First-principles data

When Cl at the O position (Cl_O) in berlinite (aluminum orthophosphate) (site 6c at 0.16 0.74 0.78) is calculated with r2SCAN with HSE06 band edges, the transition level above valence band (+1/-1) is 5.07 eV and the transition level below conduction band (+1/-1) is 2.64 eV. When Ni at the Ti position (Ni_Ti) in lead zirconate titanate 50/50 (R3m) (in the growth that favours it most) is calculated with r2SCAN with HSE06 band edges, the formation energy with Fermi level at valence band top (charge +1) is 1.75 eV, the formation energy with Fermi level at valence band top (charge 0) is 1.62 eV, the formation energy with Fermi level at valence band top (charge -1) is 2.67 eV, the formation energy with Fermi level at valence band top (charge -2) is 3.77 eV and the formation energy with Fermi level at valence band top (charge -3) is 7.92 eV. When Sc10Ge3Te3 (P-62m) is calculated with r²SCAN, the field gradient Vzz (Ge) is 5.79 ×10²¹ V/m², the field gradient's asymmetry (Ge) is 0.43, the quadrupole coupling size (Ge) is 27.4 MHz, the highest NQR line (Ge) is 4.50 MHz, the field gradient Vzz (Te) is 4.22 ×10²¹ V/m² and the field gradient's asymmetry (Te) is 0.47. When RuIrO4 (ruthenium iridium oxide) (Cmmm) is calculated with r²SCAN, the elastic constant (C11) is 513 GPa, the elastic constant (C12) is 68.8 GPa, the elastic constant (C13) is 203 GPa, the elastic constant (C22) is 531 GPa, the elastic constant (C23) is 196 GPa and the elastic constant (C33) is 628 GPa. We ran r2SCAN+SOC on electrons in CuBO2 (I-42d) (remark: The undoped crystal's own electrons and holes change the coefficient by 10 μV/K or more up to 10¹⁸ per cm³ at 900 K, and the second set's often at heavier doping and lower temperature too. Those values hang on the gap, and on giving electrons and holes the same relaxation time. r2SCAN usually makes a gap too narrow. HSE06 gives these bands a gap of 2.85 eV) and found that its Seebeck coefficient at 900 K (doping 1e+18 per cm³) is -525 μV/K, its Seebeck coefficient at 900 K (doping 1e+19 per cm³) is -359 μV/K and its Seebeck coefficient at 900 K (doping 1e+20 per cm³) is -174 μV/K. When NaCl-type lithium iodide is calculated with LAK, the volume is 28.5 Å³ per atom. Experimentally, LiI (Fm-3m) has a volume of 27.00 Å³/atom (diffraction). When Zr2GeAsTe2 (P-4m2) is calculated with r2SCAN+rVV10, the shear modulus is 35.7 GPa, the Young's modulus is 86.0 GPa, the Poisson ratio is 0.21, the density is 6.84 g/cm³, the hydrostatic bulk modulus is 36.8 GPa and the universal anisotropy index is 2.5. When BaSrAg2Te2F2 (P4mm) is calculated with r²SCAN, the r2SCAN gap without the coupling is 1.92 eV. When Sr3CoIrO6 (strontium cobalt iridium oxide) (C2/c) is calculated with HSE06, the computed band gap is 1.74 eV. When intermetallic Au3Sn (Fm-3m) is calculated with r²SCAN, the density of states within about 0.2 eV of the Fermi level is 0.193 states/eV per atom, the mean Fermi velocity is 11.91 10⁵ m/s, the elastic constant C11 is 99.75 GPa, the elastic constant C12 is 113.7 GPa and the elastic constant C44 is 12.12 GPa. We ran r2SCAN with HSE06 band edges on S at the N position (S_N) in BaSi7N10 (Pc) (site 2a at 0.22 0.16 0.34, in the growth that favours it most) (remark: further charges may be stable) and found that its formation energy with Fermi level in mid gap is 2.42 eV. We ran r2SCAN+rVV10 shifted to the HSE06 gap on PaO2Cl (Cmcm) and found that its onset of direct absorption at 1 per μm is 4.65 eV, its computed onset above band gap is 0.29 eV, its onset of direct absorption at 10 per μm is 4.73 eV, its direct absorption at 589 nm is 0.00 per μm and its efficiency of an ideal solar cell 0.5 μm thick by direct absorption is 0.0 %. We ran PBEsol on a neutral interstitial N atom (N_i) in intermetallic Ba2Pd3In (R-3m) (24-atom cell) and found that its density of states within about 0.4 eV of the Fermi level is 0.503 states/eV per atom. When intermetallic ZnIn4 (I4/m) is calculated with r²SCAN, the colour CIELAB (L*) is 97, the colour CIELAB (a*) is 0.00, the colour CIELAB (b*) is 0.00 and the colour CIELAB (C*) is 0.00. We ran r2SCAN+rVV10 on BaZrO3(100) (distorted by relaxation) on an Ir(100) substrate (remark: carriers leaked into the film; an idealized interface; this method failed its lab check) and found that its inverse interface capacitance with frozen ions is -2.3 m²/F and its added equivalent oxide thickness with frozen ions is -0.8 Å. When FeV2O6 (iron vanadium oxide) (C2/m) is calculated with r2SCAN+U, the energy above hull is 13 meV/atom and the density is 4.13 g/cm³. We ran r2SCAN with HSE06 band edges on a V contact to CdTe(110) (remark: this method failed a lab check: a barrier's change between two contacts on one III–V crystal; this method failed a lab check: a barrier's change between two nitrides or other such compounds on Si or Ge) and found that its electron barrier is -0.15 eV and its hole barrier is 1.39 eV. Experiment gives V on CdTe a Schottky barrier for holes of 1.07 eV. When intermetallic FeCo2Ni2 (R3m) (-0.75% biaxial strain in the (0001) plane) is calculated with PBEsol, the density of states within about 0.2 eV of the Fermi level is 1.157 states/eV per atom, the spin polarisation near the Fermi level is -57.26 %, the largest spin moment on one atom is 2.176 μB, the energy relative to the unstrained cell is 1.380 meV/atom and the mean in-plane stress, positive in tension is -3.380 GPa. We ran r2SCAN+rVV10 on Ba2NiAuAs2 (barium nickel gold arsenide) (P-6m2) (remark: metallic, and in good metals electrons carry most of the heat) and found that its electronic thermal conductivity by Wiedemann Franz at 300 K (r2SCAN) is 24 W/(m K), its bulk over shear modulus is 2.00, its longitudinal sound speed is 3.83 km/s, its transverse sound speed is 2.10 km/s, its mean sound speed is 2.34 km/s, its Debye temperature is 237 K and its minimum lattice thermal conductivity is 0.52 W/(m K). We ran HSE06 on CaNdMnTiO6 (Pc) (remark: 4f levels left out) and found that its computed band gap is 1.88 eV. We ran r2SCAN+rVV10 on K2BaInAs2 (potassium barium indium arsenide) (Pmc21) and found that its mean Bader basin volume (K) is 23.8 Å³, its mean Bader basin volume (Ba) is 29.0 Å³, its mean Bader basin volume (In) is 29.9 Å³ and its mean Bader basin volume (As) is 42.8 Å³. We ran PBEsol on intermetallic Li3ZnAg3 (Amm2) (remark: doubtful: it relaxed to a cell whose proportions differ from the given one's by over 8%) and found that its volume is 14.9 Å³ per atom. When CuFeF5 (P-1) is calculated with r2SCAN+U, the energy of formation is -2.27 eV per atom. We ran r2SCAN+rVV10 on SrPdSb (strontium palladium antimonide) (P-6m2) and found that its colour CIELAB (L*) is 69, its colour CIELAB (a*) is 2, its colour CIELAB (b*) is -12 and its colour CIELAB (C*) is 12. We ran r²SCAN on intermetallic CeZn5 (P6/mmm) and found that its density is 7.41 g/cm³. We ran r2SCAN+rVV10 on BaMg2P2 (barium magnesium phosphide) (P-3m1) and found that its quadrupole coupling size (Mg) is 0.479 MHz, its highest NQR line (Mg) is 0.144 MHz, its field gradient Vzz (P) is -0.26 ×10²¹ V/m² and its field gradient's asymmetry (P) is 0.00. We ran r²SCAN on Sc2ZrC2 (R-3m) and found that its resistivity times mean free path along worst axis is 138 ×10⁻¹⁶ Ω m². We ran r²SCAN on HfZr3C4 (hafnium zirconium carbide) (Pm-3m) and found that its density is 8.033 g/cm³, its mean distance to the nearest neighbour is 2.347 Å, its lattice constant a is 4.694 Å and its mean distance from the Zr site to its 6 nearest neighbours is 2.347 Å. When intermetallic Ba2AgIn (P4/mmm) is calculated with r²SCAN, the field gradient Vzz (Ba) is -1.86 ×10²¹ V/m², the field gradient's asymmetry (Ba) is 0.00, the quadrupole coupling size (Ba) is 10.6 MHz, the highest NQR line (Ba) is 5.30 MHz, the field gradient Vzz (Ag) is -1.63 ×10²¹ V/m² and the field gradient's asymmetry (Ag) is 0.00. We ran r²SCAN on SrCu2GeS2Se2 (C2) and found that its lowest optical phonon at the zone centre (negative if imaginary) is 49.41 cm⁻¹. We ran r²SCAN on TaVGaC (tantalum vanadium gallium carbide) (P63mc) and found that its absorption of a small sphere in water (400 to 700 nm) is 11 μm²/μm³ and its absorption of a small sphere in water (700 to 1350 nm) is 5.8 μm²/μm³. When Zr3Zn3Ga (Imm2) is calculated with r²SCAN, the elastic constant (C44) is 79.0 GPa, the elastic constant (C55) is 65.0 GPa and the elastic constant (C66) is 92.0 GPa.